Computed values

## CuPtAl12 in R-3
DFT-PBEsol results
density of states within about 0.4 eV of the Fermi energy: 0.376 states/eV per atom

## BaMgTe₂O₇ (010) in Ama2, no. 40, Ba-terminated, with 2 O beneath
DFT-r2SCAN results
isotropic surface stress f (tensile positive): -0.8 N/m

## LiNiCoF6 in P42nm
r2SCAN+U results
effective mass of electrons: 36.00 mₑ

## diamond-cubic C, diffusion of interstitial Al, q = +1
DFT-r2SCAN results
3D migration barrier: 0.46 eV

## melt-quenched amorphous Ge₄₄Sb₁₄Te₁₃Se₂₉ (at.%)
r2SCAN+rVV10 results
remark: a learned potential made the glass; this method failed its lab check; its conductivities tend to be low
κ_AF(100 K): 0.165 W m-1 K-1
κ_AF(150 K): 0.174 W m-1 K-1
κ_AF(200 K): 0.178 W m-1 K-1
κ_AF(250 K): 0.180 W m-1 K-1
κ_AF(400 K): 0.182 W m-1 K-1
κ_AF(500 K): 0.183 W m-1 K-1

## YMg2Pd9 in R-3m
DFT-r2SCAN results
volume: 17.2 Å³/atom

## RuIn3 in P42/mnm, +2% biaxial strain in the (110) plane
DFT-r2SCAN results
a-axis length: 7.048 Å
length of lattice vector c: 7.445 Å
ρ_calc: 8.007 g/cm^3
average nearest-neighbor distance ⟨d_NN⟩: 2.689 Å
distance from ruthenium to the closest atom in its first coordination shell: 2.628 Å
distance from Ru to its farthest first-shell neighbor: 3.166 Å
measured: unstrained RuIn3 (P42/mnm): a = 7.003, c = 7.247 Å (diffraction)

## ZnCoIrO₆ in P3̄1c, no. 163
r2SCAN+U results
density of states at the Fermi energy including spin-orbit interaction: 0.40 per eV per atom

## AgTiVO5 in Pnma
DFT-r2SCAN results
ρ_calc: 4.86 g/cm^3
signed distance to the hull of all other phases (positive above): 41 meV per atom
atomization energy per atom: 5.67 eV per atom

## CsK₂TiBr₆ in P1, no. 1
r2SCAN+U+rVV10 results
T_Curie: 0.28 K
molecular-field ordering temperature: 0.41 K
Weiss constant θ: 0.41 K
bandwidth of the spin-wave dispersion: 0.42 meV

## melt-quenched amorphous La₀.₅₅Al₀.₄₅O₀.₉₆₅N₀.₃₅₇
r2SCAN with HSE06's shift results
remark: a learned potential made the glass
calculated E_g (Tauc): 3.737 eV
n(633 nm): 2.090

## TlCaAsCl₆ in P312, no. 149
r2SCAN+rVV10 results
Tl-site V_zz: -1.88 ×10²¹ V/m²
EFG asymmetry parameter η at the Tl site: 0.00
Ca-site V_zz: 0.89 ×10²¹ V/m²
EFG asymmetry parameter η at the Ca site: 0.00
Ca quadrupolar coupling constant C_Q (absolute value): 0.876 MHz
frequency of the uppermost Ca NQR line: 0.188 MHz